Tl$_3$SCl in C2/m; r2SCAN+rVV10; formation energy: -0.68 eV per atom
Tm5Pd2In4 in Pbam; r2SCAN; field gradient Vzz (Pd): 10.8 ×10²¹ V/m²; field gradient's asymmetry (Pd): 0.42; quadrupole coupling size (Pd): 173 MHz; highest NQR line (Pd): 50.1 MHz
MnTaMoO6 in P42nm; r2SCAN+U; bulk over shear modulus: 2.17; longitudinal sound speed: 6.66 km/s; transverse sound speed: 3.56 km/s; mean sound speed: 3.97 km/s; Debye temperature: 523 K; minimum lattice thermal conductivity: 1.5 W/(m K)
YScAg$_2$ in Fm$\bar{3}$m; r2SCAN; interband ε2 (0.5 eV): 76; interband ε2 (0.75 eV): 40; interband ε2 (1 eV): 13; interband ε2 (1.25 eV): 8.9; interband ε2 (1.5 eV): 8.9; interband ε2 (2 eV): 6.8
Sr3ErRhO6 in R-3c; r2SCAN shifted to the HSE06 gap; refractive index at long wavelengths: 2.03; electronic permittivity: 4.12; refractive index at 589 nm: 2.08; birefringence at long wavelengths: 0.112; birefringence at 589 nm: 0.125; Abbe number: 30
BaPb2O3 in C2/c, at 2 GPa; HSE06; computed smallest direct gap: 2.777 eV; median energy of the optical transitions: 6.213 eV
La$_5$Ru$_3$Al$_2$ in I2$_1$3; r2SCAN; unscreened plasma energy of free electrons: 1.93 eV; lowest plasmon: 11.95 eV; sunlight absorbed by an opaque piece: 43 %; daylight through a 10 nm film: 16 %; mean interband ε2 from 800 to 2500 nm: 35
CaBe$_2$P$_2$ in P$\bar{3}$m1; HSE06 with spin–orbit coupling; undoped conductivity over relaxation time (a, 900 K): 0.0045 ×10¹⁸ per Ω m s; undoped conductivity over relaxation time (c, 900 K): 0.0012 ×10¹⁸ per Ω m s
PbVOF5 in Pbcm; r2SCAN; computed band gap: 2.35 eV
NaGaOSe in Pmc2$_1$; r2SCAN; volume: 20.0 Å³ per atom
ScRh2NiB in P4/mmm, -1.5% biaxial strain in the (110) plane; HSE06; lowest optical phonon at the zone centre (negative if imaginary): 111.7 cm⁻¹
LaCuHf$_2$N$_4$ in Cmcm; r2SCAN (remark: without LO-TO splitting); highest zone-center phonon frequency: 740 cm⁻¹
Ba$_2$PrRuO$_6$ in Fm$\bar{3}$m; HSE06; electronic permittivity: 5.01; refractive index: 2.24; birefringence: 0.000; reflectance below the gap: 0.146; electronic polarisability: 21.4 Å³ per formula unit
TaRuAs in F$\bar{4}$3m, Sn on the As site; r2SCAN with HSE06 band edges; transition level above valence band (0/-1): 0.01 eV; transition level below conduction band (0/-1): 1.32 eV
VCoPdPt in I$\bar{4}$m2; r2SCAN; nearest neighbours (Co–Pd): 2.69 Å; nearest neighbours (V–Co): 2.69 Å; nearest neighbours (V–Pt): 2.69 Å
amorphous C$_{53}$Si$_{26}$N$_{14}$O$_7$ (2.955 g/cm3); r2SCAN+rVV10 (remark: a learned potential made the glass); harmonic heat capacity (500 K): 1.05 J/(g K); harmonic heat capacity (600 K): 1.15 J/(g K)
BaAg$_2$Ge$_2$ in I4/mmm; r2SCAN; volume: 23.0 Å³ per atom [lab value: volume = 22.42 Å³/atom (diffraction)]
LaRhCuGaSn in P4/nmm; r2SCAN; unscreened plasma energy of free electrons: 3.41 eV; least unscreened plasma energy over polarisations: 2.60 eV; lowest plasmon: 13.25 eV; plasmonic quality −ε1/ε2 at 633 nm: 0.09; sunlight absorbed by an opaque piece: 44 %; daylight through a 10 nm film: 29 %
MgHgTe2 in I-42d, temperature: 300; Boltzmann equation in r2SCAN; mean lattice thermal conductivity at 300 K by the Boltzmann equation in r2SCAN: 0.79 W/(m K); lattice thermal conductivity in its worst direction at 300 K by the Boltzmann equation in r2SCAN: 0.79 W/(m K); ratio of the best direction's lattice thermal conductivity to the worst's at 300 K by the Boltzmann equation in r2SCAN: 1.01; mean width of the phonons, as a share of their frequency, at 300 K by the Boltzmann equation in r2SCAN: 4.45 %; share of the lattice thermal conductivity that is tunnelling between modes at 300 K by the Boltzmann equation in r2SCAN: 10.43 %
V9Fe4B2 in Cmmm; r2SCAN; density: 6.63 g/cm³; energy above competing phases: 40 meV/atom; cohesive energy: 5.16 eV/atom; states at Fermi level: 0.70 per eV per atom
MgCd2Sc6In3 in C2/m; LDA; density of states within about 0.4 eV of the Fermi level: 0.815 states/eV per atom
YP$_5$O$_{14}$ in P1; r2SCAN shifted to the HSE06 gap; refractive index at long wavelengths: 1.60; electronic permittivity: 2.56; refractive index at 589 nm: 1.61; birefringence at long wavelengths: 0.018; birefringence at 589 nm: 0.019; Abbe number: 79
C$_{16}$H$_{15}$IN$_2$ in P$\bar{1}$; r2SCAN+rVV10; electrons per atom (filled shells, C 2p): 2.7; band centre from the valence band top (filled shells, C 2p): -5.24 eV; electrons per atom (filled shells, H 1s): 0.6; band centre from the valence band top (filled shells, H 1s): -6.29 eV; electrons per atom (filled shells, N 2p): 3.0; band centre from the valence band top (filled shells, N 2p): -6.32 eV
Rb$_2$PdBr$_4$Cl$_2$ in I4/mmm; r2SCAN+rVV10; mean Bader basin volume (Rb): 27.0 Å³; mean Bader basin volume (Pd): 13.6 Å³; mean Bader basin volume (Br): 33.7 Å³; mean Bader basin volume (Cl): 29.6 Å³
wurtz-stannite Ag$_2$CdGeS$_4$; Boltzmann equation in r2SCAN; share of the lattice thermal conductivity that is tunnelling between modes at 300 K by the Boltzmann equation in r2SCAN: 18.09 %; ratio of the best direction's lattice thermal conductivity to the worst's at 300 K by the Boltzmann equation in r2SCAN: 1.53; lattice thermal conductivity in its worst direction at 300 K by the Boltzmann equation in r2SCAN: 0.58 W/(m K); mean width of the phonons, as a share of their frequency, at 300 K by the Boltzmann equation in r2SCAN: 4.59 %; mean lattice thermal conductivity at 300 K by the Boltzmann equation in r2SCAN: 0.72 W/(m K)
Pd3Se4 in C2/m, start: r²SCAN; G0W0 from r2SCAN; lifetime of electrons at 2 eV by G0W0: 2.6 fs; inelastic mean free path of electrons at 2 eV by G0W0: 0.8 nm; lifetime of holes at 2 eV by G0W0: 5.3 fs; inelastic mean free path of holes at 2 eV by G0W0: 1.5 nm; inelastic mean free path of electrons at 5 eV by G0W0: 2.4 nm
K$_2$SbO$_2$(PO$_4$) in Pnma, antimony-121 Mössbauer spectra; r2SCAN; isomer shift against InSb (Sb): 7.87 mm/s; quadrupole coupling (Sb): 5.51 mm/s; field gradient Vzz (Sb): -12.6 ×10²¹ V/m²; field gradient's asymmetry (Sb): 0.83
CdGeAs$_2$(110) (I$\bar{4}$2d)/BaS$_3$(100) (P$\bar{4}$2$_1$m) interface, fit 2; r2SCAN+rVV10 with HSE06 band edges; valence offset (film less substrate): 0.962 eV; conduction offset (film less substrate): -1.04 eV
SrPdAg in P-6m2; PBEsol; resistivity times mean free path, ρλ (in the basal plane): 13.39 10⁻¹⁶ Ω m²; resistivity times mean free path, ρλ (along c): 31.94 10⁻¹⁶ Ω m²
rutile GeO$_2$, p-type transport; HSE06 with spin–orbit coupling; highest power factor over relaxation time (300 K): 4.7 ×10¹⁰ W/(m K² s); highest power factor over relaxation time (600 K): 13 ×10¹⁰ W/(m K² s); highest power factor over relaxation time (900 K): 25 ×10¹⁰ W/(m K² s)
TiGeO4 in Cmmm, interstitial Ti, in the growth that favours it most; r2SCAN with HSE06 band edges (remark: further charges may be stable); formation energy with Fermi level at valence band top (charge +4): -6.68 eV
Ta$_4$Ru$_5$Ga in P4/mmm; r2SCAN; interband ε2 (3 eV): 26; interband ε2 (5 eV): 15